{"formula": "cubic N4 Ti3 Y1", "sg": "Pm-3m, No. 221", "xc": "DFT (PBE)", "theoretical VBM–CBM gap [eV]": 0.0}
{"formula": "tetragonal Li1 Ni1 P1", "sg": "P4/nmm, No. 129", "xc": "r2SCAN meta-GGA", "theoretical VBM–CBM gap [eV]": 0.0}
{"formula": "orthorhombic Ga1 N4 Sc2 Y1", "sg": "Cmmm, No. 65", "case": "in the YSc2InN4 lattice", "xc": "PBE0", "theoretical VBM–CBM gap [eV]": 2.3}
{"formula": "monoclinic Co1 O6 Pb2 W1", "sg": "C2/m, No. 12", "xc": "r2SCAN+U", "theoretical VBM–CBM gap [eV]": 2.3}
{"formula": "ZnTiN2", "sg": "Pna21", "xc": "r2SCAN meta-GGA", "theoretical VBM–CBM gap [eV]": 2.7}
{"formula": "trigonal Cu1 Ga1 O1 Se1", "sg": "P3m1, No. 156", "xc": "SCAN", "theoretical VBM–CBM gap [eV]": 0.0}
{"formula": "tetragonal Ge1 Hf1 O1 Zn1", "sg": "P4/nmm, No. 129", "xc": "HSE06 hybrid DFT", "theoretical VBM–CBM gap [eV]": 0.0}
{"formula": "orthorhombic Cl1 Cu4 Nb1 S4", "sg": "Ima2, No. 46", "xc": "r2SCAN+rVV10", "theoretical VBM–CBM gap [eV]": 0.9}
{"formula": "Mg6SbPN2", "sg": "Imm2", "xc": "r2SCAN meta-GGA", "theoretical VBM–CBM gap [eV]": 1.8}
{"formula": "trigonal Cr1 Mo1 Na2 S4", "sg": "P3m1, No. 156", "xc": "r2SCANh", "theoretical VBM–CBM gap [eV]": 1.6}
{"formula": "AuCd-type MoPt", "xc": "DFT-LDA", "theoretical VBM–CBM gap [eV]": 0.0}
{"formula": "orthorhombic Be4 C1 Co1", "sg": "Cmcm, No. 63", "xc": "r2SCAN meta-GGA", "theoretical VBM–CBM gap [eV]": 0.0}
{"formula": "monoclinic Hg2 Mo1 O4", "sg": "P2/c, No. 13", "xc": "r2SCAN meta-GGA", "theoretical VBM–CBM gap [eV]": 2.4}
{"formula": "trigonal In1 Si1 Te3", "sg": "P-31m, No. 162", "xc": "HSE06 hybrid DFT", "theoretical VBM–CBM gap [eV]": 0.8}
{"formula": "orthorhombic I2 O1 Sr2", "sg": "Ibam, No. 72", "xc": "G0W0 with spin-orbit coupling", "theoretical VBM–CBM gap [eV]": 5.1}
{"formula": "tetragonal I1 La1 O1", "sg": "P4/nmm, No. 129", "xc": "r2SCAN+rVV10", "theoretical VBM–CBM gap [eV]": 3.7, "observed": "band gap 4.82 eV (powder, diffuse reflectance)"}
{"formula": "triclinic Ca1 O6 Sc2 Sn1", "sg": "P-1, No. 2", "xc": "DFT (PBE)", "theoretical VBM–CBM gap [eV]": 3.8}
{"formula": "CdCo2Ge", "sg": "Fm-3m", "xc": "DFT-LDA", "theoretical VBM–CBM gap [eV]": 0.0}
{"formula": "rhombohedral Hg1 In2 S4", "sg": "R3m, No. 160", "xc": "r2SCAN+rVV10", "theoretical VBM–CBM gap [eV]": 0.0, "observed": "Hg1 In2 S4 (Fd-3m): band gap 1.67 eV (10 K, optical transmission)"}
{"formula": "B2 RuAl", "case": "(111) biaxial strain, ε = -1.5%", "xc": "DFT (PBE)", "theoretical VBM–CBM gap [eV]": 0.0, "observed": "unstrained RuAl (Pm-3m): band gap 0 eV (metallic, no gap)"}
{"formula": "rhombohedral Bi1 O6 Sc3", "sg": "R3, No. 146", "case": "R3 configuration, 50% heteroatomic pairs", "xc": "DFT (PBEsol)", "theoretical VBM–CBM gap [eV]": 3.0}
{"formula": "La2Pd2Cd", "sg": "P4/mbm", "xc": "r2SCAN meta-GGA", "theoretical VBM–CBM gap [eV]": 0.0}
{"formula": "Hf2SnGeO8", "sg": "Immm", "case": "-1.2% uniaxial strain along [100]", "xc": "HSE06@PBE", "theoretical VBM–CBM gap [eV]": 3.9}
{"formula": "orthorhombic Li1 O6 Ti2 Y1", "sg": "Pmn21, No. 31", "xc": "HSE06 hybrid DFT", "theoretical VBM–CBM gap [eV]": 4.4}
{"formula": "In2AlAs2Sb", "sg": "Imm2", "case": "(100) surface, 4.3 Å film", "xc": "PW91", "theoretical VBM–CBM gap [eV]": 1.3}
{"formula": "monoclinic Ba4 Cl2 S3", "sg": "C2/m, No. 12", "xc": "HSE06 hybrid DFT", "theoretical VBM–CBM gap [eV]": 3.7}
{"formula": "hexagonal Be2 H9 Nb1", "sg": "P-6, No. 174", "xc": "HSE06 hybrid DFT", "theoretical VBM–CBM gap [eV]": 3.4}
{"formula": "orthorhombic K2 Pt1 Te2", "sg": "Immm, No. 71", "xc": "r2SCAN+rVV10", "theoretical VBM–CBM gap [eV]": 1.0}
{"formula": "orthorhombic Li2 O4 Te1", "sg": "Imma, No. 74", "xc": "HSE06 hybrid DFT", "theoretical VBM–CBM gap [eV]": 3.7}
{"formula": "tetragonal O3 Sn1 Th1", "sg": "P4/nmm, No. 129", "xc": "HSE06 hybrid DFT", "theoretical VBM–CBM gap [eV]": 2.7}
{"formula": "monoclinic Au1 Pt1 Rb1 S2", "sg": "C2/m, No. 12", "xc": "HSE06 hybrid DFT", "theoretical VBM–CBM gap [eV]": 2.6}
{"formula": "In(OH)2F·H2O", "sg": "P-1", "xc": "HSE06 hybrid DFT", "theoretical VBM–CBM gap [eV]": 5.4}